Laboratory data

Experiment gives Cs2HgBr4 (Pnma, 28 atoms per cell, 295 K, diffraction) a unit cell volume of 1137 Å³. Experiment gives Sb2H6C3OF14 (Cmc21, Z = 4, 171 K, diffraction) a unit cell volume of 1337 Å³. Experiment gives TaS2 (R3m, hexagonal axes, 9 atoms per cell, powder X-ray diffraction) a unit cell volume of 171.2 Å³. Experiment gives HfGaPd (P-62c, Z = 6, 293 K, diffraction) a unit cell volume of 305.9 Å³. Experiment gives Cs2S3 (Cmc21, Z = 4, diffraction) a unit cell volume of 684.3 Å³. Experiments find that SrHI (P4/nmm, Z = 2, diffraction) has a unit cell volume of 161.4 Å³. Experiments find that TiO2 (rutile, P42/mnm, Z = 2) has a unit cell volume of 62 Å³. Experiments find that BaEr2ZnO5 (Pnma, 36 atoms per cell, powder X-ray Rietveld refinement) has a unit cell volume of 493.3 Å³. Experiments find that CsBC2F8 (P21/m, 24 atoms per cell, diffraction) has a unit cell volume of 370.9 Å³. Experiments find that NaC6O6N2H7 (P-1, Z = 2, 295 K, diffraction) has a unit cell volume of 450.5 Å³. Experiments find that NaSb3F10 (P63, Z = 2, X-ray diffraction) has a unit cell volume of 451.8 Å³. Experiments find that CeCoIn5 (P4/mmm, Z = 1, powder X-ray diffraction) has a unit cell volume of 161.4 Å³.